cubic CsPbBO$_3$ (space group P2$_1$3) by a calculation of effective masses (r2SCAN on HSE06's structure, without spin-orbit coupling) → minimum eigenvalue of the hole effective-mass tensor 3.30 m₀, highest hole effective mass in any crystal direction 3.30 m₀, energy separation between the highest and second-highest valence bands at the VBM k-point 0.10 eV, minimum interband spacing to the next-higher band over near-edge electron states 0.00 eV, minimum VB1–VB2 splitting over states near the VBM 0.00 eV, energy of the lowest opposite-spin conduction state above the conduction band minimum 0.00 eV
trigonal CaMg$_2$Bi$_2$ (space group P$\bar{3}$m1) by GW (G₀W₀@PBE) → computed band-gap energy 1.11 eV
BiNbO4 (space group Cmc21) by HSE06 → computed smallest direct gap 3.92 eV; vs measured: BiNbO4 (P-1): optical gap 3.36 eV (at an unstated temperature, by diffuse reflectance, on a polycrystal)
tetragonal Tl$_2$CdGeSe$_4$ (space group I$\bar{4}$2m) by HSE06 → computed band-gap energy 1.12 eV; vs measured: band gap 1.52 eV (polycrystal, 300 K, optical absorption)
B2 potassium iodide by HSE06@PBE → computed minimum direct band gap 4.495 eV; vs measured: KI (rocksalt, Fm-3m): band gap 6.2 eV
rhombohedral Lu$_3$SeSF$_5$ (space group R3m) by G0W0 with spin-orbit coupling → computed band-gap energy 3.77 eV
MgHgS2 (space group P-4m2), -2% biaxial strain in the (001) plane by r2SCAN → reciprocal of the direction-averaged inverse hole effective mass 0.424 m₀, strain-induced change in total energy 3.090 meV/atom, mean biaxial stress (tension positive) -1.014 GPa
cubic Li$_2$MgIr (space group F$\bar{4}$3m) by r2SCAN → density ρ 6.55 g/cm3, cohesive energy per atom 3.14 eV atom⁻¹, total DOS at the Fermi energy 0.32 per eV per atom
D03 LaMg$_3$ by LDA → formation enthalpy -0.16 eV atom⁻¹; vs measured: formation enthalpy -53.6 kJ/mol
hexagonal UTa$_3$C$_2$N$_2$ (space group P$\bar{6}$m2) by r2SCAN → density ρ 14.74 g/cm3, cohesive energy per atom 7.82 eV atom⁻¹, total DOS at the Fermi energy 0.152 per eV per atom
orthorhombic CsSbTeO$_6$ (space group Imma) by r2SCAN+rVV10 → formation enthalpy -1.60 eV atom⁻¹
trigonal BaMg$_2$Sb$_2$ (space group P$\bar{3}$m1), under an applied pressure of 1.5 GPa by PBEsol → unit-cell edge length a 4.709 angstrom, lattice constant c 7.955 angstrom, density ρ 4.668 g/cm3, average nearest-neighbor distance ⟨d$_{NN}$⟩ 2.975 angstrom, shortest Ba–X distance (X in the first shell) 3.432 angstrom, longest Ba–neighbour distance in the first coordination sphere 3.432 angstrom; vs measured: BaMg2Sb2 (Al2CaSi2 type, P-3m1) at ambient pressure: density 4.47 g/cm³ (X-ray density); BaMg2Sb2 (P-3m1) at ambient pressure: a = 4.77, c = 8.1 Å (diffraction)